DFT results

Calculations on trigonal Mg₂ZnO₃(101̄0) (#164) (t_film = 7.8 Å) with PBE+rVV10L yield a surface ionization potential (IP) of 4.1 eV.
With r2SCAN, we obtain for YAgSn2 (I4/mcm) a mass density of 7.62 g/cm³, a cohesive energy of the solid of 3.83 eV atom⁻¹ and a D(E_F) of 0.305 per eV per atom.
When unstrained GaAs (F-43m) is measured, the highest zone-centre phonon is 269.1 cm⁻¹ (polycrystal, 295 K, micro-Raman). With bond-order (force field), we obtain for cubic GaAs (ε = +2.4% along [110], all other strain components zero) (remark: without LO-TO splitting) a highest optical phonon frequency at Γ of 297 cm⁻¹.
With r2SCAN, we obtain for tetragonal Rb₂PdBr₄ (#123) an electronic contribution to the dielectric constant of 2.94.